First-principles data

C8H10O5 [P21]
functional: r2SCAN+rVV10
average volume per atom: 8.2 A^3/atom
experiment: volume 8.77 Å³/atom (123 K, diffraction)

UAl [Pmma]
functional: DFT (r2SCAN)
average volume per atom: 18.4 A^3/atom

AlB8Nb2Ta [P6/mmm]
functional: DFT (r2SCAN)
average volume per atom: 9.1 A^3/atom

Ca6H2IN3 [P-3m1]
functional: DFT (r2SCAN)
average volume per atom: 18.2 A^3/atom

Ge7Pb2Si [Imm2]
functional: hybrid DFT (HSE06)
average volume per atom: 25.7 A^3/atom

As4GePd [P21/c]
functional: DFT (r2SCAN)
average volume per atom: 19.4 A^3/atom

SSe3TaW [P-3m1], at 6 gigapascals
functional: r2SCAN+D3(BJ)-ATM+SOC
average volume per atom: 18.9 A^3/atom

CaClNSr [R3m]
functional: PET-MAD-S 1.6 (machine-learned potential)
average volume per atom: 21.1 A^3/atom

Hf3InO [Cmcm]
functional: DFT-PBEsol
average volume per atom: 17.3 A^3/atom

A15 Fe
functional: DFT (r2SCAN)
average volume per atom: 12.0 A^3/atom
experiment: Fe (Im-3m): volume 11.64 Å³/atom (10 K, diffraction)

HRbS [Cmcm]
functional: r2SCAN+D3(BJ)-ATM
average volume per atom: 25.3 A^3/atom

Li2TlAlSe2S2 [C2]
functional: r2SCAN0
average volume per atom: 22.8 A^3/atom

AuPd2Pt [P4/mmm]
functional: EAM (force field)
average volume per atom: 15.3 A^3/atom

β-cristobalite O2Si [I-42d], -1% strain applied along the [110] axis
functional: r2SCAN+rVV10
average volume per atom: 14.3 A^3/atom
experiment: unstrained O2Si (P3221): volume 12.58 Å³/atom (298 K, diffraction)

Al2Cu2Sc [I4/mmm]
functional: DFT (r2SCAN)
average volume per atom: 15.9 A^3/atom

C4N5Se3 [P-1], (001) plane strained biaxially by +1%
functional: r2SCAN+D3(BJ)
average volume per atom: 14.8 A^3/atom

Nb6V4CrFe [C2/m]
functional: hybrid DFT (HSE06)
average volume per atom: 15.1 A^3/atom

SiTi2 [I4/mcm]
functional: DFT-PBEsol
average volume per atom: 15.1 A^3/atom

Co12Ni17 [I-43m]
functional: DFT (r2SCAN)
average volume per atom: 10.8 A^3/atom

Sc4AsTe3 [I4/mmm]
functional: r2SCAN+rVV10
average volume per atom: 24.1 A^3/atom

Ca2RhNiGe2 [P-4m2]
functional: AM05
average volume per atom: 19.3 A^3/atom

AuCa2Pd [Fm-3m], (110) plane strained biaxially by +1%
functional: SOGGA
average volume per atom: 21.9 A^3/atom

Pd3Rb2S4 [Fddd]
functional: DFT (r2SCAN)
average volume per atom: 25.0 A^3/atom

SrVOF5 [Pbcm]
functional: DFT (r2SCAN)
average volume per atom: 13.5 A^3/atom

IrSbZn2 [Cmcm]
functional: r2SCAN+rVV10
average volume per atom: 17.6 A^3/atom

Ba2BiO9Pb2Sc [Cmmm]
functional: hybrid DFT (HSE06)
average volume per atom: 14.8 A^3/atom

BIr6Zr2 [P4/mmm]
functional: DFT (r2SCAN)
average volume per atom: 14.7 A^3/atom

KO6Rb4Re [C2/m]
functional: DFT (r2SCAN)
average volume per atom: 18.4 A^3/atom

NaRhTe2 [R3m]
functional: DFT (r2SCAN)
average volume per atom: 25.7 A^3/atom

TlIn(CO3)2 [C2/c]
functional: DFT (r2SCAN)
average volume per atom: 13.3 A^3/atom

B2Co3Zn [C2/m]
functional: DFT (r2SCAN)
average volume per atom: 9.1 A^3/atom

BrCl3KNa2Tl [Pm]
functional: HSE03
average volume per atom: 28.8 A^3/atom